Crystal & Space group & System & Functional & Remark & Result & measured \\
\hline
B3N2P & Imm2 & - & GFN1-xTB (tight binding) & - & cell volume per atom 7.8 A^3/atom & - \\
K$_{2}$BaO & P4/nmm & - & DFT (r2SCAN) & - & ΔE$_{f}$ -1.32 eV/atom & - \\
MgMnPdPt & I-4m2 & - & DFT (r2SCAN) & - & maximum integrated spin magnetization within an atomic sphere 4.14 Bohr magnetons & - \\
YTi0.75Mn0.25O3 & Pnma & chemically disordered alloy & r2SCAN+U & - & ΔH$_{mix}$ -36.0 meV/atom; regular-solution interaction parameter -0.961 eV per shared site; net magnetic spin moment μ$_{spin}$ 0.35 Bohr magnetons per atom; crystal density 5.28 g/cm^3; volume in excess of the Vegard's law prediction 1.4 % & - \\
AuAl & Pnma & - & DFT (r2SCAN) & - & small-sphere absorption in water over the 400–700 nm range 11 μm²/μm³; small-sphere absorption in water over the 700–1350 nm range 4.2 μm²/μm³ & - \\
4H-ZnS & P6$_{3}$mc & - & DFT (r2SCAN) & - & cell volume per atom 19.6 A^3/atom & volume = 19.81 Å³/atom (4-layer polytype, diffraction) \\
VSbS$_{4}$ & C2/m & - & r2SCAN+rVV10 shifted to the HSE06 gap & - & RI at 589 nm (along c) 3.84; RI at 589 nm (vibration direction 31° from b) 3.16; refractive index for 589 nm light polarised at an angle of 40° to the a-axis 2.92 & - \\
Sr$_{6}$YGa(BO$_{3}$)$_{6}$ & R-3 & - & GW (G0W0 from r2SCAN) & - & computed direct gap E$_{g}$^dir 7.73 eV; quasiparticle weight at the valence band maximum 0.80; QP weight at the CBM 0.86; computed electronic band gap E$_{g}$ with SOC included 7.65 eV; computed E$_{g}$^dir (with SOC) 7.73 eV & - \\
AgPF$_{6}$ & Fm-3m & - & DFT (r2SCAN) & - & bulk modulus B 31 GPa & - \\
Rb$_{3}$YNp$_{2}$S$_{6}$ & C2/m & - & r2SCAN+rVV10 & - & density-of-states mass of conduction electrons 0.71 m0; conduction-band effective DOS at 300 K 1.5e+19 cm^-3; energy offset of the next same-spin conduction band 0.42 eV; energy separation to the opposite-spin conduction band minimum 0.34 eV; effective mass of a hole (m*$_{h}$) 1.4 m0; density of states effective mass of holes 1.6 m0 & - \\
LaFeSi3 & I4mm & - & MS-PBEl & - & ΔE$_{f}$ -0.47 eV/atom & - \\
Pd$_{2}$HfIn & P4/mmm & - & DFT (r2SCAN) & - & mean Bader effective charge Q$_{B}$ of Pd -1.05 e; mean Bader effective charge Q$_{B}$ of Hf 1.77 e; mean Bader effective charge Q$_{B}$ of In 0.32 e & - \\
Mg2PtGe & P21/m & - & DFT (r2SCAN) & - & average QTAIM atomic volume of Mg 6.3 Å³; average QTAIM atomic volume of Pt 32.9 Å³; average QTAIM atomic volume of Ge 26.1 Å³ & - \\
Ac2AlTiO5N & I4mm & - & hybrid DFT (HSE06) & - & computed direct gap E$_{g}$^dir 3.95 eV; computed electronic band gap E$_{g}$ with SOC included 3.90 eV; crystal density 8.54 g/cm^3; energy above the lowest-energy combination of other phases 16 meV/atom & - \\
pyrochlore Yb$_{2}$Ti$_{2}$O$_{7}$ & - & - & DFT (r2SCAN) & - & energy above the hull (EAH) 0.0 meV/atom; cohesive energy E$_{c}$ 6.47 eV/atom; crystal density 7.32 g/cm^3; ΔH$_{f}$ (incl. SOC) -3.463 eV/atom & density = 7310 kg/m³, or 7.31 g/cm³ \\
YScZn4 & C2/m & - & PET-OMat-S (machine-learned potential) & - & cell volume per atom 18.6 A^3/atom & - \\
Rb4RhSCl12 & P4/mmm & - & hybrid DFT (HSE06) & - & computed bandgap 0.71 eV & - \\
K$_{2}$HgO$_{2}$ & I4/mmm & temperature: 300 K & DFT (r2SCAN) & - & lattice thermal conductivity (k$_{L}$) 3.4 W/m-K; isotopically pure lattice thermal conductivity 3.4 W/m-K; lattice thermal conductivity at a crystallite size of 100 nm 2.3 W/m-K; phonon thermal diffusivity 2.0 mm²/s; volumetric heat capacity at constant volume 1.74 MJ/(m³ K); heat-capacity-weighted anharmonic linewidth-to-frequency ratio in percent 4.0 & - \\
Eu$_{6}$NpO$_{12}$ & R-3 & - & DFT (r2SCAN) & - & opposite-spin valence band edge below the VBM 1.16 eV; energy of the other spin channel's band edge above the conduction band minimum 1.62 eV & - \\
Cu$_{2}$ZnGeTe$_{4}$ (001)/BiOF (001) stack & - & - & r2SCAN+rVV10 & - & work of separation W$_{sep}$ 0.43 J m⁻²; minimum atom–atom distance between film and substrate 1.95 Å & - \\
MnFeSn$_{4}$ & P4/nbm & - & DFT (r2SCAN) & - & net magnetization 0.00 Bohr magnetons per atom & - \\
CuHgPtO$_{4}$ & Imma & - & r2SCAN+U & - & number of electrons in occupied 3d states per Cu atom 9.2; centroid of the occupied Cu 3d PDOS (E$_{VBM}$ = 0) -3.63 eV; number of electrons in occupied 5d states per Hg atom 9.9; centroid of the occupied Hg 5d PDOS (E$_{VBM}$ = 0) -5.77 eV; number of electrons in occupied 5d states per Pt atom 7.6; centroid of the occupied Pt 5d PDOS (E$_{VBM}$ = 0) -3.74 eV & - \\
Mn$_{2}$PtS$_{6}$ & C2/m & - & r2SCAN+rVV10 & - & paramagnetic Curie–Weiss temperature 96 K & - \\
BaSrNi4Ge2 & P-6m2 & - & DFT (r2SCAN) & - & mean Bader effective charge Q$_{B}$ of Ba 1.17 e; mean Bader effective charge Q$_{B}$ of Sr 1.35 e; mean Bader effective charge Q$_{B}$ of Ni -0.41 e; mean Bader effective charge Q$_{B}$ of Ge -0.45 e & - \\
Lu2Ti4O11 & C2/c & Lu on Ti's site, site 8f at 0.03 0.48 0.4 & hybrid DFT (HSE06) & further charges may be stable & E(0/+) - E$_{VBM}$ 0.37 eV; E$_{CBM}$ - E(0/+) 4.44 eV; E(-/0) - E$_{VBM}$ 0.91 eV; E$_{CBM}$ - E(-/0) 3.90 eV & - \\
Rb$_{2}$Na$_{2}$ZrTe$_{4}$ & C222 & - & r2SCAN+rVV10 & - & nearest-neighbour bond length d(Zr–Te) 2.76 Å; nearest-neighbour bond length d(Na–Te) 3.01 Å; nearest-neighbour bond length d(Rb–Te) 3.90 Å & - \\
NaAgIn$_{2}$Se$_{4}$ & P2/c & - & AMSET without the carriers' screening of phonons (r2SCAN's bands fitted to HSE06's, with spin-orbit coupling) & - & μ$_{h}$ (AMSET, 600 K) 10 cm²/(V s); AMSET-calculated p-type power factor maximized over carrier concentration at 600 K 16.5 μW/(cm K²); thermoelectric power from AMSET for 10¹⁹ holes/cm³ at 600 K 475 uV/K; p-type zT_max at 600 K for an assumed κ$_{lat}$ 0.71; μ$_{h}$ (AMSET, 600 K, second-best axis) 14 cm²/(V s); inverse hole lifetime due to polar phonons in the impurity-free crystal at 600 K 254.0 per ps & - \\
Zn$_{2}$In$_{2}$S$_{2}$Se$_{3}$ & P-3m1 & - & DFT (LDA) & - & bulk modulus B 54 GPa & - \\
ScTiC$_{2}$ & P6$_{3}$/mmc & - & DFT (r2SCAN) & - & color coordinate L* 70; CIELAB a* -2; b* value 10; chroma C* 10 & - \\
Tl(H2)(SeH) & P21/c & - & r2SCAN+rVV10 & - & energy above the hull (EAH) 37 meV/atom; cohesive energy E$_{c}$ 2.53 eV/atom; crystal density 5.24 g/cm^3; ΔH$_{f}$ (incl. SOC) -0.089 eV/atom & - \\
Tl$_{2}$Te$_{3}$O$_{7}$ & P-1 & - & Meep, on r2SCAN with the gap of HSE06 & - & efficiency of one zone of a flat lens at a wavelength of 532 nm 43.3 % & - \\
ScTi$_{5}$Ir$_{6}$ & Immm & - & DFT (r2SCAN) & - & cell volume per atom 15.2 A^3/atom & - \\